Simulation summary

DFT (r2SCAN) predicts that hcp silver [P63/mmc, #194] has a V/N of 17 Å^3/atom. In experiments on Ag (P63/mmc), the volume is 17.81 Å³/atom (diffraction).

DFT (LDA) gives a neutral zirconium-on-copper antisite defect in trigonal Zr3CuAl3Si2 [P31m, #157] (54-atom simulation cell) a density of states N(E) averaged over approximately E_F ± 0.4 eV of 0.516 states/eV per atom.

DFT-PBEsol predicts that Cs2Li2ThO4 [C2/m] (on the lattice of Rb2Li2ThO4) (remark: without LO-TO splitting) has a highest phonon wavenumber at q = 0 (without LO–TO splitting) of 572 1/cm.

DFT (r2SCAN) gives K2HgO2 [I4/mmm] a per-axis rms displacement of K atoms from equilibrium at 298 K of 0.129 Å, a per-axis rms displacement of Hg atoms from equilibrium at 298 K of 0.122 Å and a per-axis rms displacement of O atoms from equilibrium at 298 K of 0.134 Å.

DFT (r2SCAN) gives tetragonal VMo5Si2 [P-4m2, #115] a σ_abs/V for a small spherical nanoparticle in water at λ = 400–700 nm of 8.5 μm²/μm³ and a σ_abs/V for a small spherical nanoparticle in water at λ = 700–1350 nm of 3.5 μm²/μm³.

r2SCAN+rVV10 with HSE06 band edges gives P-62m TaN(10-10) on I-42m Cu2CdSnS4(103) (remark: this method failed a lab check: a barrier's change between two metals on one substrate) an n-SBH of 0.45 eV and a p-SBH of 0.62 eV.

MACE-MPA-0 (machine-learned potential) gives tetragonal B2AsP [P-4m2, #115] a Voigt–Reuss–Hill shear modulus of 89.49 GPa, a Young's modulus (Voigt–Reuss–Hill average) of 227.5 GPa, a c11 of 300.9 GPa, a c12 of 68.34 GPa, a c13 of 129.6 GPa and a c33 of 235.8 GPa.

r2SCAN with hybrid band edges predicts that amorphous Al0.6Sc0.4O1.29N0.14 on monolayer WS2 (remark: a learned potential made the glass; this method failed its lab check) has a conduction-band offset ΔE_c (Al0.6Sc0.4O1.29N0.14 relative to WS2) of 2.027 eV and a valence-band offset ΔE_v (barrier for holes) of 1.811 eV.